Hf5Ge4 (space group #62) / r2SCAN meta-GGA / vibrational Helmholtz free energy at 50 K: 28 meV atom⁻¹ / vibrational Helmholtz free energy at 100 K: 24 meV atom⁻¹ / vibrational Helmholtz free energy at 200 K: 3 meV atom⁻¹ / vibrational Helmholtz free energy at 298 K: -29 meV atom⁻¹ / vibrational Helmholtz free energy at 600 K: -169 meV atom⁻¹ / vibrational Helmholtz free energy at 1000 K: -415 meV atom⁻¹
C12H8MnN10 (space group #2) / r2SCAN+rVV10 / distance between the nearest carbon and hydrogen atoms: 1.08 angstrom / distance between the nearest carbon and nitrogen atoms: 1.17 angstrom / distance between the nearest manganese and nitrogen atoms: 2.19 angstrom
calcite-type iron(III) borate / r2SCAN meta-GGA / bulk elastic modulus: 193 GPa; vs observed: bulk modulus = 200.1 GPa (rhombohedral calcite-type, low-pressure high-spin, single crystal, 298 K, single-crystal XRD)
Sc5PtCu2 (space group #140) / r2SCAN meta-GGA / real part of the dielectric function at 633 nm: -4.3 / imaginary part of the dielectric constant at a wavelength of 633 nm: 14
NaLiIrF6 (space group #163), recoil-free γ-ray resonance absorption by iridium-193 / r2SCAN meta-GGA / iridium isomer shift referenced to metallic iridium: -1.63 mm/s
LuNbO4(010) with a Zn(0001) overlayer / r2SCAN+rVV10 / smallest cross-interface atomic separation: 2.34 angstrom / interface dipole (ID): 0.27 eV
Sr3Mn2O6 (space group #167) / r2SCAN+U shifted to the HSE06 gap / static index of refraction (electronic only): 2.06 / ε_inf: 4.25 / n at 589 nm: 2.14 / static electronic birefringence: 0.110 / birefringence at 589 nm: 0.145 / Abbe coefficient: 17
La2CuIn (space group #123) / r2SCAN meta-GGA / per-atom electron population of the occupied In(5s) states: 1.2 / band center ε_5s − EF of occupied In states: -5.28 eV / per-atom electron population of the occupied In(5p) states: 2.0 / band center ε_5p − EF of occupied In states: -1.44 eV
columbite-type magnesium metavanadate (space group #60), chlorine-on-oxygen substitution, Wyckoff 8d, x = 0.1, y = 0.4, z = 0.05 / r2SCAN with HSE06 band edges (remark: further charges may be stable) / emission bandwidth at 300 K for hole capture by a center of charge 0: 0.60 eV
Ni2IrTe6 (space group #162) / r2SCAN+rVV10 / bulk resistivity times mean free path along the axis where the product is largest: 27.7 ×10⁻¹⁶ Ω m²
HfZr4Zn3 (space group #123), niobium-on-zirconium substitution (next to 4 Hf, 4 Zn and 4 Zr), 1 of 16 replaced / N12 (remark: doubtful: it includes the strain energy of another functional's geometry) / substitution energy: 0.6 eV
Ba2MgSi2O7 (space group P-421m), P on Si's site, in the growth that favours it most / r2SCAN with HSE06 band edges (remark: further charges may be stable) / formation energy with the Fermi level at midgap: -0.05 eV
Y2Ni12Si7 (space group #174) / r2SCAN meta-GGA / shear modulus: 69 GPa / elastic modulus (E): 183 GPa
InSbBr6 (space group #5) / r2SCAN+rVV10 / effective mass of electrons normal to the (100) plane: 0.97 m0 / effective mass of electrons along the crystallographic b axis: 1.1 m0 / electron m* (∥ c): 1.8 m0
LaGaTe2 (space group P21/m), As on Te's site, site 2e at 0.72 0.25 0.93, in the growth that favours it most / r2SCAN+rVV10 with HSE06 band edges (remark: further charges may be stable) / formation energy (charge +1, Fermi level at VBM): 1.10 eV / formation energy (charge 0, Fermi level at VBM): 1.25 eV / formation energy (charge -1, Fermi level at VBM): 1.37 eV
V2NF3 (space group #123) / r2SCAN+U / volume per atom: 11 Å³/atom